Calculated properties

| Crystal | Space group | System | Theory | Remark | Result | measured |
|---|---|---|---|---|---|---|
| SrNiC2 | Amm2 | electrons | r2SCAN+SOC | The undoped crystal's own electrons and holes change the coefficient by 10 μV/K or more up to 10¹⁹ per cm³ at 300 K, up to 10²⁰ at 600 K and up to 10²⁰ at 900 K, and the second set's often at heavier doping and lower temperature too. Those values hang on the gap, and on giving electrons and holes the same relaxation time. r2SCAN usually makes a gap too narrow. HSE06 gives these bands a gap of 0.51 eV | highest power factor normalised by the relaxation time at 300 K 13 ×10¹⁰ W/(m K² s); highest power factor normalised by the relaxation time at 600 K 34 ×10¹⁰ W/(m K² s); highest power factor normalised by the relaxation time at 900 K 51 ×10¹⁰ W/(m K² s) | - |
| Sr₃Pt₈Ge | No. 160 | - | DFT-r2SCAN | - | ρλ figure of merit along the worst transport axis 18.8 ×10⁻¹⁶ Ω m² | - |
| dibismuth tricarbonate (Bi₂(CO₃)₃) | No. 199 | - | DFT-r2SCAN | - | average volume per atom 14.9 Å³ per atom | - |
| Ca2HfTiO6 | P21/c | - | DFT-r2SCAN | - | maximum polar-mode LO frequency ω_LO 744 cm^-1 | - |
| Ba₈RhPt₂Ag | No. 10 | - | DFT-r2SCAN | - | main component V_zz of the EFG tensor at Rh -1.02 ×10²¹ V/m²; main component V_zz of the EFG tensor at Ag 5.03 ×10²¹ V/m²; EFG asymmetry parameter η at the Ag site 0.29 | - |
| BaRh2P4 | I4/mmm | - | DFT-r2SCAN | - | main component V_zz of the EFG tensor at Ba -6.91 ×10²¹ V/m²; EFG asymmetry parameter η at the Ba site 0.00; magnitude of the Ba quadrupole coupling constant 39.4 MHz; position of the highest-frequency peak in the barium NQR spectrum 19.7 MHz; main component V_zz of the EFG tensor at Rh 2.37 ×10²¹ V/m²; EFG asymmetry parameter η at the Rh site 0.00 | - |
| Y₄GeTe₄ | No. 12 | iodine substitutional on tellurium, site 4i at 0.4 0 0.6, in the growth that favours it most | r2SCAN+rVV10 with HSE06 band edges | - | formation energy (E_F = E_g/2) -0.17 eV | - |
| YNiGa₄ | No. 63 | - | DFT-r2SCAN | - | relative increase in electrical resistivity with temperature at 300 K 0.35 % per K; volume resistivity at 77 K 3.9 μΩ·cm; lowest 8 nm nanowire resistivity among the three axes at 300 K 31 μΩ·cm; current-weighted electron mean free path at 300 K 7.8 nm; Drude scattering time τ at 300 K 9.7 fs; electronic part of the thermal conductivity at 300 K derived from the electrical resistivity via the W–F law 34 W m-1 K-1 | - |
| Ga₄NP₂Sb | No. 156 | - | MACE-MPA-0 (machine-learned potential) | - | bulk modulus K 60 GPa | - |
| La₂Rh₃IrGa₄ | No. 115 | Ir-193 Moessbauer spectrometry | DFT-r2SCAN | - | Ir isomer shift relative to Ir metal -0.03 mm/s | - |
| Y6SiSe5 | C2/m | - | DFT-r2SCAN | - | 4d orbital population per Y atom (occupied states) 2.1; 3p orbital population per Si atom (occupied states) 3.2; silicon 3p band centre (filled states only, Fermi level at zero) -2.34 eV; 4p orbital population per Se atom (occupied states) 4.6; selenium 4p band centre (filled states only, Fermi level at zero) -5.00 eV | - |
| NaPbB₅O₉ | No. 14 | magnesium substitutional on sodium | r2SCAN with HSE06 band edges | further charges may be stable | zero-phonon line for hole capture in charge state 0 4.19 eV; reorganisation energy λ for hole capture by a centre of charge 0 1.54 eV; average phonon energy ⟨ħω⟩ for hole trapping at a defect of charge 0 54 meV; classical hole capture barrier (q = 0) 1.14 eV; vertical emission energy for radiative hole capture by the 0 state 2.65 eV; emission bandwidth at 300 K for hole capture by a center of charge 0 0.77 eV | - |
| Y3PtAg2In3 | P-62m | - | DFT-r2SCAN | - | hyperbolic window width 0.00 eV; average interband ε₂ between 800 and 2500 nm 28 | - |
| BaCa₂Ag | No. 63 | - | DFT-r2SCAN | - | partial DOS of Ba 5d states at E_F per eV and Ba atom 1.20; partial DOS of Ca 3d states at E_F per eV and Ca atom 0.61; partial DOS of Ag 4d states at E_F per eV and Ag atom 0.029 | - |
| Zn₂MoO₄(TeO₃) | No. 4 | tellurium-on-zinc antisite, site 2a at 0.02 0 0.26 | r2SCAN with HSE06 band edges | further charges may be stable | zero-phonon line for hole capture in charge state 0 2.57 eV; reorganisation energy λ for hole capture by a centre of charge 0 0.98 eV; average phonon energy ⟨ħω⟩ for hole trapping at a defect of charge 0 46 meV; classical hole capture barrier (q = 0) 0.65 eV; vertical emission energy for radiative hole capture by the 0 state 1.59 eV; emission bandwidth at 300 K for hole capture by a center of charge 0 0.59 eV | - |
| TaN (110)/1L GeSe | - | - | r2SCAN+rVV10 | the sheet didn't stay whole | unrelaxed separation energy per unit area 3.808 J/m2; interlayer spacing at the contact 2.408 Å; WF of the contact 4.434 eV; vacuum-level shift ΔE_vac upon sheet adsorption 0.259 eV | - |
| Cs₂RbMo₃F₁₂ | No. 166 | - | r2SCAN+U | - | spin splitting between the valence band edges 0.26 eV; opposite-spin conduction band edge above the CBM 0.10 eV | - |
| Cs₂MgGeTe₄ | No. 121 | - | DFT-HSE06 | - | computed energy gap 1.63 eV | - |
| Cs2Sc2NpS6 | C2/m | - | DFT-HSE06 | - | computed energy gap 2.92 eV | - |
| C₄H₆MnO₆ | No. 19 | - | DFT-HSE06 | - | computed direct band gap 5.34 eV | - |
| Ba₂ZnAs₂ | No. 72 | - | r2SCAN+rVV10 | - | As rms displacement from equilibrium along a, ⟨u_a²⟩^(1/2), at 298 K 0.108 Å; RMS atomic displacement (As, b axis, 298 K) 0.103 Å; 298 K rms displacement ⟨u_c²⟩^(1/2) of arsenic atoms 0.099 Å | - |
| LaAgO₃ | No. 57 | - | DFT-r2SCAN | - | high-frequency dielectric constant 6.04; ε_0 − ε_∞ 8.38; index of refraction 2.46; optical anisotropy Δn 0.597; normal-incidence reflectance below the band gap 0.178; high-frequency polarizability α_∞ 11.2 Å³ per formula unit | - |
| cadmium monosulfide (CdS) | No. 152 | - | HISS | doubtful: this method may have relaxed the cell to another structure than the given one; without LO-TO splitting | maximum zone-center phonon frequency (no LO-TO splitting) 311 cm^-1 | CdS (F-43m): highest zone-centre phonon = 246 cm⁻¹ (film, 4.1 nm, 100 K, in situ resonant Raman) |
| cubic strontium metagermanate | - | hole carriers | r2SCAN+SOC | The undoped crystal's own electrons and holes change the coefficient by 10 μV/K or more up to 10¹⁹ per cm³ at 900 K, and the second set's often at heavier doping and lower temperature too. Those values hang on the gap, and on giving electrons and holes the same relaxation time. r2SCAN usually makes a gap too narrow. HSE06 gives these bands a gap of 2.01 eV | absolute Seebeck coefficient S(T = 600 K) at doping level N = 1e+18 cm⁻³ 791 μV K⁻¹; absolute Seebeck coefficient S(T = 600 K) at doping level N = 1e+19 cm⁻³ 593 μV K⁻¹; absolute Seebeck coefficient S(T = 600 K) at doping level N = 1e+20 cm⁻³ 396 μV K⁻¹; absolute Seebeck coefficient S(T = 600 K) at doping level N = 1e+21 cm⁻³ 204 μV K⁻¹ | - |